Computed values

With r2SCAN+rVV10 shifted to the HSE06 gap, we obtain for C₁₆H₃₂N₆NiO₁₄ (space group P1̄, triclinic) a refractive index in the long-wavelength limit of 1.67, an optical dielectric constant of 2.80, a refractive index at 589 nm of 1.71, a Δn (long-wavelength limit) of 0.246, a Δn at 589 nm of 0.276 and an Abbe number of 29. With r2SCAN shifted to the HSE06 gap, we obtain for gamma-Si₃N₄ a refractive index in the long-wavelength limit of 2.16, an optical dielectric constant of 4.65, a refractive index at 589 nm of 2.19, an Abbe number of 58, an optical absorption edge at 1 μm⁻¹ (direct transitions only) of 5.89 eV and a computed E_onset − Eg of 1.14 eV. Measurements on Si3N4 (P63/m) find an electronic permittivity of 4. Measurements on Si3N4 (amorphous) find a refractive index of 2.05 (infrared). Calculations on NpAuSrTe₃ (space group Cmcm, orthorhombic) with r2SCAN+rVV10 shifted to the HSE06 gap yield a refractive index in the long-wavelength limit of 3.12, an optical dielectric constant of 9.75, a refractive index at 589 nm of 3.64, a Δn (long-wavelength limit) of 0.054, a Δn at 589 nm of 0.319 and an optical absorption edge at 1 μm⁻¹ (direct transitions only) of 1.22 eV. Calculations on C₉H₁₂CuN₄O₆ (space group P1̄, triclinic) with r2SCAN+rVV10 shifted to the HSE06 gap yield a refractive index in the long-wavelength limit of 1.64, an optical dielectric constant of 2.69, a refractive index at 589 nm of 1.66, a Δn (long-wavelength limit) of 0.206, a Δn at 589 nm of 0.223 and an Abbe number of 42. Calculations on Mn₂CuCaBa₂F₁₄ (space group C2/c, monoclinic) with r2SCAN+U shifted to the HSE06 gap yield a refractive index in the long-wavelength limit of 1.55, an optical dielectric constant of 2.41, a refractive index at 589 nm of 1.57, a Δn (long-wavelength limit) of 0.037, a Δn at 589 nm of 0.037 and an Abbe number of 48. Calculations on TlScS₂O₈ (space group P3̄m1, trigonal) with r2SCAN shifted to the HSE06 gap yield a refractive index in the long-wavelength limit of 1.66, an optical dielectric constant of 2.74, a refractive index at 589 nm of 1.68, a Δn (long-wavelength limit) of 0.010, a Δn at 589 nm of 0.010 and an Abbe number of 49. Calculations on NdSmO2Cl2 (space group P4mm) with r2SCAN shifted to the HSE06 gap yield a refractive index in the long-wavelength limit of 1.99, an optical dielectric constant of 3.94, a refractive index at 589 nm of 2.02, a Δn (long-wavelength limit) of 0.040, a Δn at 589 nm of 0.042 and an Abbe number of 43. Calculations on AuCuRb₂Br₂Cl₄ (space group I4/mmm, tetragonal) with r2SCAN+rVV10 shifted to the HSE06 gap yield a refractive index in the long-wavelength limit of 3.67, an optical dielectric constant of 13.5, a Δn (long-wavelength limit) of 2.097, a Δn at 589 nm of 1.865, an optical absorption edge at 1 μm⁻¹ (direct transitions only) of 0.67 eV and a computed E_onset − Eg of 0.10 eV. Calculations on AgY₂LiS₄ (space group P2/m, monoclinic) with r2SCAN shifted to the HSE06 gap yield a refractive index in the long-wavelength limit of 2.41, an optical dielectric constant of 5.82, a refractive index at 589 nm of 2.54, a Δn (long-wavelength limit) of 0.086, a Δn at 589 nm of 0.111 and an Abbe number of 14. With r2SCAN shifted to the HSE06 gap, we obtain for Eu₂O₅C (space group Cmcm, orthorhombic) a refractive index in the long-wavelength limit of 1.91, an optical dielectric constant of 3.64, a refractive index at 589 nm of 1.97, a Δn (long-wavelength limit) of 0.210, a Δn at 589 nm of 0.250 and an Abbe number of 18. Calculations on Cr₂AcKO₈ (space group P3̄m1, trigonal) with r2SCAN shifted to the HSE06 gap yield a refractive index in the long-wavelength limit of 1.86, an optical dielectric constant of 3.47, a refractive index at 589 nm of 1.93, a Δn (long-wavelength limit) of 0.047, a Δn at 589 nm of 0.044 and an Abbe number of 17. Calculations on Gd₂C₃O₉ (space group I2₁3, cubic) with r2SCAN shifted to the HSE06 gap yield a refractive index in the long-wavelength limit of 1.59, an optical dielectric constant of 2.54, a refractive index at 589 nm of 1.61, an Abbe number of 76, an optical absorption edge at 1 μm⁻¹ (direct transitions only) of 7.66 eV and a computed E_onset − Eg of 0.10 eV. With r2SCAN shifted to the HSE06 gap, we obtain for ordered CuIn₀.₅Al₀.₅Se₂ (space group I4̄, tetragonal) a refractive index in the long-wavelength limit of 2.72, an optical dielectric constant of 7.41, a refractive index at 589 nm of 3.00, a Δn (long-wavelength limit) of 0.023, a Δn at 589 nm of 0.036 and an optical absorption edge at 1 μm⁻¹ (direct transitions only) of 1.50 eV. With r2SCAN+rVV10 shifted to the HSE06 gap, we obtain for CuAs₂F₈ (space group C2/m, monoclinic) a refractive index in the long-wavelength limit of 1.54, an optical dielectric constant of 2.38, a refractive index at 589 nm of 1.56, a Δn (long-wavelength limit) of 0.136, a Δn at 589 nm of 0.151 and an Abbe number of 39. Calculations on AlN₂H₆F₃ (space group C2/m, monoclinic) with r2SCAN+rVV10 shifted to the HSE06 gap yield a refractive index in the long-wavelength limit of 1.46, an optical dielectric constant of 2.12, a refractive index at 589 nm of 1.46, a Δn (long-wavelength limit) of 0.020, a Δn at 589 nm of 0.020 and an Abbe number of 110. With r2SCAN+rVV10 shifted to the HSE06 gap, we obtain for rocksalt PbSe (space group Fm3̄m, cubic) a refractive index in the long-wavelength limit of 4.10, an optical dielectric constant of 16.8, a refractive index at 589 nm of 5.34, an optical absorption edge at 1 μm⁻¹ (direct transitions only) of 0.94 eV, a computed E_onset − Eg of 0.22 eV and an optical absorption edge at 10 μm⁻¹ (direct transitions only) of 1.77 eV. In the lab, it shows a refractive index of 4.69 (extrapolated to infinite wavelength) and an electronic permittivity of 22.9. Calculations on ordered SrBr₁.₅Cl₀.₅ (space group C2/m, monoclinic) with r2SCAN+rVV10 shifted to the HSE06 gap yield a refractive index in the long-wavelength limit of 1.73, an optical dielectric constant of 3.00, a refractive index at 589 nm of 1.76, a Δn (long-wavelength limit) of 0.018, a Δn at 589 nm of 0.019 and an Abbe number of 38. Calculations on ordered Rb₀.₅K₁.₅ZnH₄ (space group P3̄m1, trigonal) with r2SCAN shifted to the HSE06 gap yield a refractive index in the long-wavelength limit of 1.65, an optical dielectric constant of 2.72, a refractive index at 589 nm of 1.69, a Δn (long-wavelength limit) of 0.023, a Δn at 589 nm of 0.032 and an Abbe number of 22. With r2SCAN shifted to the HSE06 gap, we obtain for CdBa₂B₆O₁₂ (space group R3̄, rhombohedral) a refractive index in the long-wavelength limit of 1.68, an optical dielectric constant of 2.81, a refractive index at 589 nm of 1.69, a Δn (long-wavelength limit) of 0.084, a Δn at 589 nm of 0.088 and an Abbe number of 67. Calculations on FeZnMg₆O₈ (space group P4/mmm, tetragonal) with r2SCAN+U shifted to the HSE06 gap yield a refractive index in the long-wavelength limit of 1.82, an optical dielectric constant of 3.30, a refractive index at 589 nm of 1.85, a Δn (long-wavelength limit) of 0.022, a Δn at 589 nm of 0.026 and an Abbe number of 41. Calculations on Na6SrCl8 (space group Fm-3m) with r2SCAN+rVV10 shifted to the HSE06 gap yield a refractive index in the long-wavelength limit of 1.60, an optical dielectric constant of 2.57, a refractive index at 589 nm of 1.62, an Abbe number of 48, an optical absorption edge at 1 μm⁻¹ (direct transitions only) of 6.60 eV and a computed E_onset − Eg of 0.01 eV. With r2SCAN+rVV10 shifted to the HSE06 gap, we obtain for C₆H₁₄Cl₂CuN₆O₄ (space group P2₁/c, monoclinic) a refractive index in the long-wavelength limit of 1.66, an optical dielectric constant of 2.77, a refractive index at 589 nm of 1.69, a Δn (long-wavelength limit) of 0.130, a Δn at 589 nm of 0.130 and an Abbe number of 40. Calculations on Cu₆PS₅Br (space group R3c, rhombohedral) with r2SCAN shifted to the HSE06 gap yield a refractive index in the long-wavelength limit of 2.66, an optical dielectric constant of 7.09, a refractive index at 589 nm of 2.88, a Δn (long-wavelength limit) of 0.010, a Δn at 589 nm of 0.012 and an optical absorption edge at 1 μm⁻¹ (direct transitions only) of 2.62 eV. Calculations on CdGa2Se3S (space group P1) with r2SCAN+rVV10 shifted to the HSE06 gap yield a refractive index in the long-wavelength limit of 2.51, an optical dielectric constant of 6.29, a refractive index at 589 nm of 2.69, a Δn (long-wavelength limit) of 0.027, a Δn at 589 nm of 0.039 and an optical absorption edge at 1 μm⁻¹ (direct transitions only) of 2.67 eV.